DFT-r2SCAN run on ZnPt₁₂Sb₃ (space group P4/mmm) finished: unscreened plasma energy of free electrons = 2.53 eV, least unscreened plasma energy over polarisations = 1.97 eV, lowest plasmon = 22.63 eV, sunlight absorbed by an opaque piece = 44 %, daylight through a 10 nm film = 10 %, width of hyperbolic range = 0.00 eV
DFT-HSE06 run on hexagonal TiB₂, Ti 2p3/2 photoelectron line finished: binding energy from the Fermi level = 454.44 eV
r²SCAN+rVV10 run on amorphous Sn-In-Ga-O (cation ratio Sn:In:Ga = 65:25:10) (remark: a learned potential made the glass) finished: Cahill-Pohl minimum thermal conductivity at 300 K = 0.96 W/(m K), Cahill-Pohl minimum thermal conductivity at high temperature = 1.1 W/(m K), longitudinal speed of sound = 5.21 km/s, transverse speed of sound = 2.70 km/s
r²SCAN+U+rVV10 shifted to the HSE06 gap run on CsMnFe2Br8 (space group Cm) finished: theoretical onset above band gap = 0.22 eV, onset of direct absorption at 10 per μm = 2.83 eV, direct absorption at 589 nm = 0.00 per μm, efficiency of an ideal solar cell 0.5 μm thick by direct absorption = 20.7 %
DFT-r2SCAN run on zinc-blende GaP (space group F-43m), nearest-neighbor V_P–S_P pair (remark: the host may rearrange around S_P–v_P(0); S_P–v_P can rearrange into a lower defect) finished: transition level above valence band (+2/0) = 0.51 eV
DFT-r2SCAN run on amorphous Si92Ti8 oxynitride with 26% N (remark: a learned potential made the glass) finished: theoretical gap with tail states = 1.590 eV
HSE06 with spin–orbit coupling run on Si₀.₀₉₃₇₅Ge₀.₉₀₆₂₅/GaAs heterostructure grown on GaAs(110) (remark: this method failed a lab check: barrier for electrons) finished: electron barrier from the first layer into the second = 0.027 eV
DFT-r2SCAN run on Al₂CuNi₃ (space group P4/mmm) finished: elastic constant C33 = 203.5 GPa, elastic constant C44 = 132.2 GPa, Poisson's ratio (Hill average) = 0.369
DFT-r2SCAN run on Au₅Pd₆Ta (space group Cmmm) finished: interband ε2 (3 eV) = 15, interband ε2 (5 eV) = 5.6
r²SCAN+rVV10 run on Pb₂Tl₂Te₃ (space group C2/m) finished: mean Bader charge (Tl) = 0.37 e, mean Bader charge (Pb) = 0.70 e, mean Bader charge (Te) = -0.72 e
DFT-r2SCAN run on NbNaO₃ (phase Q) finished: electron effective mass = 0.62 m_e
HSE06+D3(BJ) run on C10H6Cl2N2O4 (space group P-1), -2% biaxial strain in the (001) plane (remark: doubtful: the cell isn't fully relaxed) finished: theoretical smallest direct gap = 2.429 eV, energy relative to the unstrained cell = 0.711 meV/atom, mean in-plane stress, positive in tension = -0.405 GPa
PET-OMAD-S (machine-learned potential) run on CaIrAg (space group Imma) finished: lowest optical phonon at the zone centre (negative if imaginary) = 68.73 cm⁻¹
an estimate of Ce³⁺'s light (r²SCAN+U ΔSCF and a learned potential's force constants, scaled to measurement) run on HfMgGdRb₃O₆ (space group C2) finished: estimated energy of Ce³⁺'s 5d-4f emission = 1.75 eV
r²SCAN+rVV10 with HSE06 band edges run on Bi₆TeO₁₂ (space group R-3), Biᵢ, in the growth that favours it most (remark: further charges may be stable) finished: formation energy with Fermi level in mid gap = 3.97 eV
DFT-r2SCAN run on MnZn2 (space group P6/mmm) finished: interband ε2 (0.5 eV) = 38, interband ε2 (0.75 eV) = 44, interband ε2 (1 eV) = 47, interband ε2 (1.25 eV) = 36, interband ε2 (1.5 eV) = 26, interband ε2 (2 eV) = 21
r²SCAN with HSE06 band edges run on SnMgCu₂S₄ (space group I-42m) finished: p type limit above valence band = 0.28 eV, n type limit below conduction band = 0.54 eV
r²SCAN+rVV10 run on Ba2CuAg (space group R3m) finished: nearest neighbours (Cu–Ag) = 2.66 Å, nearest neighbours (Ba–Ag) = 3.38 Å, nearest neighbours (Ba–Cu) = 3.38 Å
r²SCAN+U run on Co₅SbO₈ (space group C2/c) finished: elastic constant (C46) = -15.4 GPa
DFT-r2SCAN run on Au₅MnMg₄ (space group P4/mmm) (remark: metallic, and in good metals electrons carry most of the heat) finished: bulk over shear modulus = 2.77, longitudinal sound speed = 3.63 km/s, transverse sound speed = 1.79 km/s, mean sound speed = 2.01 km/s, Debye temperature = 232 K, minimum lattice thermal conductivity = 0.60 W/(m K)
DFT-r2SCAN run on Ga₂In₅Sb₃As₄ (space group R3m), -1.2% uniaxial strain along [0001] finished: volume = 29.4 Å³/atom
DFT-HSE06 run on WFe₃Sr₄O₁₂ (space group P4/mmm) finished: theoretical band gap = 0.98 eV
DFT-PBEsol run on RhRu (space group P4/nmm) finished: volume = 13.4 Å³/atom
DFT-r2SCAN run on Co₃U₂Si (space group P6₃/mmc) finished: magnetic moment = 0.00 μB/atom